Computed values

r2SCAN gives Mg2SnTi (No. 123) an energy above hull (E_hull) of 41 meV atom⁻¹, an E_coh of 3.05 eV atom⁻¹, a N(E_F) of 0.27 per eV per atom, a bare electronic specific heat coefficient γ of 2.56 mJ/(mol K²), a ρ_calc of 4.45 g cm⁻³ and a formation energy per atom including spin-orbit coupling of -0.205 eV atom⁻¹.
r2SCAN predicts that BaCa2La (P4/mmm) has an energy above hull (E_hull) of 65 meV atom⁻¹, an E_coh of 2.47 eV atom⁻¹, a N(E_F) of 0.95 per eV per atom, a bare electronic specific heat coefficient γ of 8.92 mJ/(mol K²) and a ρ_calc of 3.16 g cm⁻³.
r2SCAN gives AgCaSn2Zn (No. 119) an energy above hull (E_hull) of 48 meV atom⁻¹, an E_coh of 2.90 eV atom⁻¹, a N(E_F) of 0.20 per eV per atom, a bare electronic specific heat coefficient γ of 2.40 mJ/(mol K²), a ρ_calc of 6.23 g cm⁻³ and a formation energy per atom including spin-orbit coupling of -0.309 eV atom⁻¹.
r2SCAN+rVV10 gives YB (Cmcm) an energy above hull (E_hull) of 28 meV atom⁻¹, an E_coh of 5.78 eV atom⁻¹, a N(E_F) of 0.61 per eV per atom, a bare electronic specific heat coefficient γ of 2.88 mJ/(mol K²) and a ρ_calc of 4.53 g cm⁻³.
r2SCAN predicts that CeIn5Pd (No. 123) has an energy above hull (E_hull) of 0.0 meV atom⁻¹, an E_coh of 3.42 eV atom⁻¹, a N(E_F) of 0.54 per eV per atom, a bare electronic specific heat coefficient γ of 8.89 mJ/(mol K²) and a ρ_calc of 8.08 g cm⁻³.
r2SCAN gives Fe4Rh5Pd2 (C2/m) an energy above hull (E_hull) of 85 meV atom⁻¹, an E_coh of 5.01 eV atom⁻¹, a N(E_F) of 0.61 per eV per atom, a bare electronic specific heat coefficient γ of 15.8 mJ/(mol K²) and a ρ_calc of 10.39 g cm⁻³.
r2SCAN gives Li3Mn2Se6Zr (No. 12) an energy above hull (E_hull) of 21 meV atom⁻¹, an E_coh of 3.92 eV atom⁻¹, a N(E_F) of 0.33 per eV per atom, a bare electronic specific heat coefficient γ of 9.4 mJ/(mol K²) and a ρ_calc of 4.81 g cm⁻³.
r2SCAN gives Mn3Pd12Pt (No. 123) an energy above hull (E_hull) of 21 meV atom⁻¹, an E_coh of 4.31 eV atom⁻¹, a N(E_F) of 0.87 per eV per atom, a bare electronic specific heat coefficient γ of 32.6 mJ/(mol K²), a ρ_calc of 11.4 g cm⁻³ and a formation energy per atom including spin-orbit coupling of -0.279 eV atom⁻¹.
r2SCAN gives Ni9SiTi2 (No. 123) an energy above hull (E_hull) of 5 meV atom⁻¹, an E_coh of 5.11 eV atom⁻¹, a N(E_F) of 0.17 per eV per atom, a bare electronic specific heat coefficient γ of 4.8 mJ/(mol K²) and a ρ_calc of 8.17 g cm⁻³.
r2SCAN+rVV10 gives UBi2 (P4/nmm) an energy above hull (E_hull) of 0.0 meV atom⁻¹, an E_coh of 3.97 eV atom⁻¹, a N(E_F) of 0.63 per eV per atom, a bare electronic specific heat coefficient γ of 4.41 mJ/(mol K²), a ρ_calc of 11.96 g cm⁻³ and a formation energy per atom including spin-orbit coupling of -0.276 eV atom⁻¹. Experimentally, it has a Sommerfeld coefficient of 20.01 mJ/(mol K²) (at low temperatures, from the heat capacity, on a single crystal), a density of 12.38 g/cm³ (tetragonal) and a formation enthalpy of -102 kJ/mol, or -0.354 eV/atom (298 K).
r2SCAN gives AlY5 (No. 123) an energy above hull (E_hull) of 49 meV atom⁻¹, an E_coh of 4.15 eV atom⁻¹, a N(E_F) of 0.76 per eV per atom, a bare electronic specific heat coefficient γ of 10.74 mJ/(mol K²) and a ρ_calc of 4.31 g cm⁻³.
r2SCAN predicts that C2La6NS3 (No. 12) has an energy above hull (E_hull) of 28 meV atom⁻¹, an E_coh of 5.93 eV atom⁻¹, a N(E_F) of 0.20 per eV per atom, a bare electronic specific heat coefficient γ of 5.6 mJ/(mol K²) and a ρ_calc of 5.82 g cm⁻³.